Calculated properties

Measurements on P2O5 (Pnma) find a volume of 11.50 Å³/atom (233 K, diffraction). Within HSE06+D3, P2O5 (P63/mmc) is found to have a volume of 15 Å³/atom.

Within r2SCAN+U, CsSrMoF6 (#74) is found to have a site moments (Mo) of 1.71 μB.

YGaGe (#156) was studied in DFT (r2SCAN), where its reflectance (450 nm) equals 49 %, its reflectance (550 nm) equals 47 %, its reflectance (633 nm) equals 49 % and its reflectance (650 nm) equals 49 %.

Na3BaSr2Sb3 (#38) was studied in r2SCAN+rVV10, where its energy above hull equals 1 meV/atom, its cohesive energy equals 3.03 eV/atom, its density equals 4.23 g/cm³ and its formation energy with spin-orbit coupling equals -1.041 eV/atom.